* Ba2YInSe5 (Cmc2_1): rev-vdW-DF2 cell parameter a 4.275 Å, length of lattice vector b 18.770 Å, c-axis lattice parameter 13.309 Å [experimental value: a = 4.252, b = 18.74, c = 13.271 Å (153 K, diffraction, on the paper's own axes)]
* HfSnO4 (P2/c), temperature: 300: DFT-r2SCAN c-axis lattice thermal conductivity at 300 K from the Boltzmann transport equation with r2SCAN 18.43 W/(m K)
* AgMn4S8 (F-43m): DFT-HSE06 computed energy gap for one spin direction 1.81 eV
* C5H12CdCl3N (Cc): r2SCAN + spin-orbit coupling VB spin splitting 1 meV, SOC-induced conduction-band spin splitting 0.00 meV
* Sr2ZnN2 (I4/mmm), Eu on the Sr site: r2SCAN with HSE06 band edges (remark: further charges may be stable) donor level (+1/0) above Ev 1.04 eV, donor level (+1/0) below Ec 0.63 eV
* BaBe13 (Fm-3c): DFT-PBEsol shear modulus 98 GPa, Young's modulus E 218 GPa
* Ag2(HF)2(HF2)F2 (C2/c): DFT-r2SCAN electron density-of-states effective mass 8.8 m0, effective density of states for electrons at T = 300 K 6.6e+20 cm^-3, energy difference from the first conduction band to the next with the same spin 0.00 eV, E_CBM(opposite spin) − E_CBM 3.15 eV, effective mass of a hole (m*h) 9.0 m0, hole density-of-states effective mass 8.0 m0
* CoSn-type NiIn: DFT-r2SCAN formation enthalpy -0.2 eV/atom [experimental value: formation enthalpy -47.3 kJ/mol (at 298 K)]
* cobalt(II) telluride (P6_3/mmc): DFT-PBEsol DOS near EF (about ±0.2 eV) 0.796 states/eV per atom, average Fermi velocity 3.729 10⁵ m/s
* B6NP5 (Pmm2): GFN1-xTB (tight binding) me* 0.97 m0
* Ti5Ru (P4/mmm): DFT-r2SCAN V/N 16 Å³ per atom
* Ti5Ir4Ga (P4/mmm): DFT-r2SCAN Ga 4p electron count per atom (filled states) 2.5, DOS-weighted average of E − EF over occupied Ga 4p states -3.53 eV
* C8H10N4O2 (P21/c): r2SCAN+rVV10 me* 2.00 m0
* C12H16AgBF4N4O2 (P-4): r2SCAN+rVV10 and r2SCAN frequency of the most intense IR-active phonon 1055 cm⁻¹, IIR of the strongest band 1627 km/mol, IR intensity summed over all modes 4645 km/mol, highest longitudinal-optic (LO) polar mode frequency 3100 cm⁻¹
* Rb2AgZnF6 (I4/mmm): DFT-r2SCAN formation enthalpy -2.4 eV/atom
* Ca2SeS (P4/mmm): DFT-r2SCAN electric field gradient (EFG) Vzz at selenium nuclei 0.034 ×10²¹ V/m², EFG asymmetry parameter η at the Se site 0.00, electric field gradient (EFG) Vzz at sulfur nuclei -0.017 ×10²¹ V/m², EFG asymmetry parameter η at the S site 0.00, modulus of the sulfur nuclear quadrupole coupling e²Qq/h 0.028 MHz, highest S NQR frequency 0.014 MHz
* SrRuO3(100)/SiGe(110) interface: r2SCAN+rVV10 shortest film–substrate distance 1.65 Å, interface dipole barrier -0.06 eV
* Ca6Pd5 (Immm): DFT-r2SCAN bandwidth of hyperbolic dispersion 0.00 eV, mean imaginary part of the interband dielectric function from 800 to 2500 nm 43
* Zr6NbIn (Pm-3): DFT-r2SCAN formation enthalpy -0.1 eV/atom
* CaY4AgAlBi (Fmmm): DFT-r2SCAN total magnetic moment per atom 0.0 μB/atom
* CaPdGa2Si (C2): PET-OMat-S (machine-learned potential) V/N 19 Å³ per atom
* Ca8Pd2Sn (C2/m): DFT-r2SCAN Pd 4d electron count per atom (filled states) 9.7, DOS-weighted average of E − EF over occupied Pd 4d states -3.05 eV, Sn 5s electron count per atom (filled states) 1.8, DOS-weighted average of E − EF over occupied Sn 5s states -7.09 eV, Sn 5p electron count per atom (filled states) 4.4, DOS-weighted average of E − EF over occupied Sn 5p states -1.69 eV
* VW4Cr3 (P4/mmm): DFT-r2SCAN average QTAIM charge of V 0.77 e, average QTAIM charge of W -0.37 e, average QTAIM charge of Cr 0.24 e
* CuAs2 (P2_1/c): DFT-r2SCAN mean Bader atomic volume of copper 14.9 Å3, mean Bader atomic volume of arsenic 21.7 Å3
* BiNbO4 (P-1), electrons: HSE06 + spin-orbit coupling thermoelectric power at 900 K and a carrier density of 1e+18 cm⁻³ -793 uV/K, thermoelectric power at 900 K and a carrier density of 1e+19 cm⁻³ -595 uV/K, thermoelectric power at 900 K and a carrier density of 1e+20 cm⁻³ -396 uV/K, thermoelectric power at 900 K and a carrier density of 1e+21 cm⁻³ -198 uV/K
* gallium niobate (C2/m), missing Nb atom: r2SCAN with HSE06 band edges (remark: further charges may be stable) number of unpaired electrons per defect of charge +3 2, number of unpaired electrons per defect of charge 0 1, number of unpaired electrons per defect of charge -1 2, number of unpaired electrons per defect of charge -2 1, number of unpaired electrons per defect of charge -5 0.00
* NaGdPdO3 (C2/m): r2SCAN shifted to the HSE06 gap computed absorption onset energy minus bandgap 0.60 eV, threshold energy for direct absorption of 10 per micrometer 3.38 eV, 589 nm absorption coefficient due to k-conserving transitions 0.00 per μm, ideal solar cell efficiency for a 0.5 μm thick absorber with direct absorption only 5.4 %
* NiMnTi2O6 (R3): r2SCAN+U √⟨u_c²⟩ of O at 298 K 0.076 Å, rms thermal displacement of O atoms normal to the c axis at 298 K 0.071 Å
* Y8NTe3S3 (R-3m): r2SCAN+rVV10 L* (CIELAB colour) 71, color coordinate a* 1, yellowness (b*) 13, C* (CIELAB color) 13
* MgCuAs (Pnma): DFT-HSE06 computed band gap 0.4 eV
* AgVAsO6 (C2/c): DFT-r2SCAN C11 297 GPa, C12 139 GPa, C13 64.2 GPa, C22 232 GPa, C23 39.4 GPa, C33 124 GPa
* Ba2CdCu (R3m), lattice parameters set to Ba2AgCu values: DFT-r2SCAN DOS near EF (about ±0.2 eV) 0.871 states/eV per atom, average Fermi velocity 3.825 10⁵ m/s